First-principles data

Formula  Symmetry  Case  Theory  Result  lab value
HAsTe3  R-3  -  PBE+D3(BJ)  formation energy per atom 0.25 eV/atom  -
tetragonal KCo2P2  I4/mmm, No. 139  -  r²SCAN  formation energy per atom -0.58 eV/atom  -
monoclinic CsUO3Cl  P2_1/m, No. 11  -  r²SCAN  total magnetic moment per atom 0.00 μB per atom  -
YBi2O4I  P4/mmm  -  r2SCAN+rVV10  average volume per atom 18.2 A^3/atom  volume = 18.14 Å³/atom (diffraction)
rocksalt calcium sulphide  Fm-3m, No. 225  at 4 GPa  GW (G₀W₀@LDA)  calculated band-gap energy 3.93 eV  CaS (Fm-3m) at ambient pressure: band gap = 4.43 eV (roughly, an indirect gap between Γ and X, at an unstated temperature)
tetragonal ZrTlGeTe  P4/nmm, No. 129  -  r²SCAN  density ρ 8.39 g/cm3; energy relative to the most stable decomposition products 21 meV atom⁻¹; cohesive energy per atom 4.15 eV/atom; electronic density of states at the Fermi level N(EF) 0.32 per eV per atom  -
SnH4  Fd-3m  -  HSE  calculated band-gap energy 0.00 eV  -
rhombohedral Li5Mg2In2Al  R-3m, No. 166  wavelength: 300, thickness: 10  PBEsol, for the best-conducting or the mean polarisation  ħω_p of the lowest plasmon (most conductive polarisation or polarisation average) 11.41 eV  -